* TaMo2Si2C5 (P3m1): PBEsol+DMFT highest long-lived on-site d-electron moment in the paramagnetic (PM) phase 0.236 μ_B, largest instantaneous d-electron local moment 1.750 μ_B, quasiparticle mass enhancement 1/Z 1.113
* Ti2Mn2Ir2AlGe (P-4m2): PET-OMat-S (machine-learned potential) K0 211 GPa
* Na5Nd4Ge4O16F (I-4): r²SCAN static εr 12.9
* LiNbO3-type ZnTiO3 (R3c), holes: r2SCAN+SOC peak thermoelectric power factor per relaxation time at 300 K 15 ×10¹⁰ W/(m K² s), peak thermoelectric power factor per relaxation time at 600 K 38 ×10¹⁰ W/(m K² s), peak thermoelectric power factor per relaxation time at 900 K 51 ×10¹⁰ W/(m K² s)
* In2Ga5PBi6 (R3m): LDA (remark: doubtful: it includes the strain energy of another functional's geometry) formation energy 0.07 eV/atom
* CoNi3Cu4 (R3m): r²SCAN density of states within about 0.2 eV of the Fermi energy 0.700 states/eV per atom, spin polarisation near the Fermi level -55.08 %, largest atomic spin magnetic moment 1.944 μ_B
* TiPd6Al2 (C2/m): r²SCAN unscreened Drude plasma energy 3.95 eV, minimum unscreened plasma energy over polarizations 3.45 eV, plasmonic quality factor −ε1/ε2 at 633 nm 0.21, opaque-surface solar absorptance α_sol 37 %, light transmittance τv of a 10 nm layer 21 %, width of the hyperbolic region 0.00 eV
* Na2Li2SSe (P4mm): PET-OMat-S (machine-learned potential) lowest zone-centre optic mode frequency (negative when imaginary) 108.0 cm⁻¹, orientation-averaged phonon thermal conductivity at 300 K 2.311 W m-1 K-1, κph(300 K) perpendicular to the c axis 2.625 W m-1 K-1, κL along the c axis at 300 K 1.684 W m-1 K-1, isotopically pure lattice thermal conductivity κ_pure at 300 K, averaged over x, y and z 2.359 W m-1 K-1
* Bi8O8Te3S (P4/mmm), +1.5% shear, axes [110] and [001]: PBEsol calculated energy band gap 0.00 eV
* Na2YBiTe4 (P2/m): evGW0@PBEsol calculated energy band gap 2.04 eV
* AgSn2Bi (R-3m): r2SCAN+rVV10 Ag 4d PDOS at EF (states/eV/Ag atom) 0.066, Sn 5s PDOS at EF (states/eV/Sn atom) 0.097, Sn 5p PDOS at EF (states/eV/Sn atom) 0.47, Bi 6s PDOS at EF (states/eV/Bi atom) 0.039, Bi 6p PDOS at EF (states/eV/Bi atom) 0.46
* Ta2Ru3Ga (Cmmm): r²SCAN volume 15.0 A^3/atom
* AgGaSeS (I212121), Se vacancy, in the growth that favours it most: r2SCAN with HSE06 band edges energy of formation for net charge +2 with the electron chemical potential at the VBM 0.43 eV, energy of formation for net charge +1 with the electron chemical potential at the VBM 1.81 eV, energy of formation for net charge 0 with the electron chemical potential at the VBM 1.69 eV, energy of formation for net charge -1 with the electron chemical potential at the VBM 3.13 eV, energy of formation for net charge -2 with the electron chemical potential at the VBM 4.95 eV
* Rb2LiCoBr6 (P-3m1): r2SCAN+U+rVV10 mean Bader effective charge QB of Rb 0.87 e, mean Bader effective charge QB of Li 0.90 e, mean Bader effective charge QB of Co 1.21 e, mean Bader effective charge QB of Br -0.64 e
* LiSbO3 (Pnna): AFQMC on the volume (with the RPA's size correction) equilibrium volume V0 from auxiliary-field QMC 10.81 A^3/atom, volume correction ΔV/V from AFQMC -0.2 %, bulk modulus K calculated with AFQMC 110 GPa; vs expt.: volume 10.78 Å³/atom (diffraction)
* Ba2Pt2In3Sn (Cm): r²SCAN C44 46.1 GPa, C55 20.2 GPa, C66 19.5 GPa, C15 1.2 GPa, C25 0.8 GPa, C35 -1.7 GPa
* SmMn4Al8 (I4/mmm): r²SCAN product of resistivity and electron mean free path along the least favourable axis 33.1 ×10⁻¹⁶ Ω m²
* MnFeCoNi (R3m), (0001) in-plane biaxial strain of +3%: PBEsol volume 10.8 A^3/atom
* HgCdSeS (R3m): HSE06 optical permittivity ε_opt 7.38, RI 2.72, Δn 0.115, optical reflectivity at photon energies below Eg 0.213, αe 17.5 Å³ per formula unit
* NdTh4As5 (I4/m): linear response in r2SCAN electron-phonon coupling strength 0.31
* Nd2Os2Ga (Immm): r²SCAN shear modulus G 30 GPa, Young's modulus 81 GPa
* EuTiO3 (Pm-3m): r²SCAN real part of the dielectric constant at a wavelength of 633 nm 3.4, imaginary part of the dielectric function at 633 nm 1.5
* ordered Bi2Te2.5Se0.5 (C2/m): r2SCAN+rVV10 g(EF) 0.037 per eV per atom
* NaSrPd4 (F-43m): r²SCAN color coordinate L* 81, a* (CIELAB colour) 1, CIELAB yellow-blue coordinate b* 3, metric chroma C*ab 3
* K2NaUBr8 (P2/m): r2SCAN+U 300 K effective density of valence-band states NV 7e+20 cm⁻³, energy offset ΔE to the next same-spin valence band 0.09 eV, energy offset to the valence-band maximum of the other spin channel 0.01 eV
* ordered Mg0.8Hg0.2S (R3m), native Mg interstitial (Mg(i)), growth conditions most conducive to defect formation: r2SCAN with HSE06 band edges energy of formation for net charge +2 with the electron chemical potential at the VBM -0.45 eV, energy of formation for net charge 0 with the electron chemical potential at the VBM 3.36 eV
* Ag5GaAl6 (C2/m): r²SCAN real part of the dielectric constant at a wavelength of 633 nm -21, imaginary part of the dielectric function at 633 nm 20
* BaBiO2(NO3) (Cm): r²SCAN (remark: signs depend on the cell's orientation) nonlinear optical coefficient d32 -2.80 pm/V, nonlinear optical coefficient d11 -2.77 pm/V, nonlinear optical coefficient d12 -2.43 pm/V, nonlinear optical coefficient d13 0.65 pm/V, nonlinear optical coefficient d33 -0.64 pm/V, nonlinear optical coefficient d31 -0.38 pm/V
* PNF2 (Cmc21), n-type carriers: HSE06+SOC peak thermoelectric power factor per relaxation time at 300 K 20 ×10¹⁰ W/(m K² s), peak thermoelectric power factor per relaxation time at 600 K 43 ×10¹⁰ W/(m K² s), peak thermoelectric power factor per relaxation time at 900 K 66 ×10¹⁰ W/(m K² s)
* RbH2SeI (Pmma): r2SCAN+rVV10 volumetric mass density 3.12 g/cm3, formation energy ΔEcp relative to the most competing phases 35 meV atom⁻¹, crystal binding energy relative to isolated atoms 2.59 eV/atom
* LuSBr (Pmmn), T = 300 K: r2SCAN+rVV10 median group velocity of heat-carrying phonons along the direction of highest thermal conductivity 1.5 km/s, median lifetime of the phonons responsible for heat conduction along the easiest heat-flow direction 18 ps
* TlAg2RuBr8 (P2/m): r2SCAN+rVV10 magnetic moment per atom 0.00 Bohr magnetons per atom